DFT results

first-order quasi-harmonic phonons in HSE06 (with r2SCAN's k-mesh correction) run on B2 nickel monoaluminide finished: volume at 300 K with vibrations by HSE06 = 11.93 Å³ per atom, share of the positive part of the expansion at 300 K that modes with a negative Grüneisen parameter cancel, by HSE06 = 0.00 % [measured: volume 11.96 Å³/atom (diffraction)]